Pb9As4S15 (gratonite, R3m, hexagonal axes, Z = 3) by measurement -> unit-cell volume 2114 Å³
Mg3B2P2H18O20 (P-1, Z = 1, diffraction) by measurement -> unit-cell volume 372.7 Å³
MnSO3 (P21/c, 40 atoms per cell, diffraction) by measurement -> unit-cell volume 535.2 Å³
Nb6Tl2VCl18 (R-3, hexagonal axes, 81 atoms per cell, diffraction) by measurement -> unit-cell volume 1810 Å³
SnI4 (Pa-3, Z = 8, diffraction) by measurement -> unit-cell volume 1829 Å³
NaFeO2 (α, R-3m, hexagonal axes, 12 atoms per cell) by measurement -> unit-cell volume 127.9 Å³
AgCON (P21/m, Z = 2, diffraction) by measurement -> unit-cell volume 119.1 Å³
LiBH4O4 (Pbca, Z = 8, diffraction) by measurement -> unit-cell volume 623.7 Å³